Calculated properties

tetragonal Th2Hf2Cu2O (I4/mmm) | r²SCAN | average volume per atom 20.0 Å³ per atom
Zr3AlGe2Si3 (Fdd2) | r²SCAN | average volume per atom 17.5 Å³ per atom
tetragonal SrInBi (P4/nmm) | r²SCAN | average volume per atom 34.7 Å³ per atom
Cu2FeSc3O7 (R3m) | r2SCAN+U | average volume per atom 12.3 Å³ per atom
SrPbHf2O6 (Imm2) | r²SCAN | average volume per atom 13.7 Å³ per atom
hexagonal Mg6CuIn2 (P-62m) | r²SCAN | average volume per atom 20.9 Å³ per atom
hexagonal Ti6SeO5 (P-62m), -1% biaxial strain in the (10-10) plane | r²SCAN | average volume per atom 10.7 Å³ per atom
NbCoSi (F-43m) | r²SCAN | average volume per atom 14.6 Å³ per atom
cotunnite (PbCl2) | r2SCAN+rVV10 | average volume per atom 26.1 Å³ per atom [expt.: volume 25.91 Å³/atom (diffraction)]
monoclinic Zr3Nb2N5 (C2/m) | PET-OMat-S (machine-learned potential) | average volume per atom 11.7 Å³ per atom
orthorhombic BaRhGa2 (Cmcm) | r²SCAN | average volume per atom 23.1 Å³ per atom
Hf4AlGaS (P-1) | PET-OMAD-S (machine-learned potential) | average volume per atom 18.6 Å³ per atom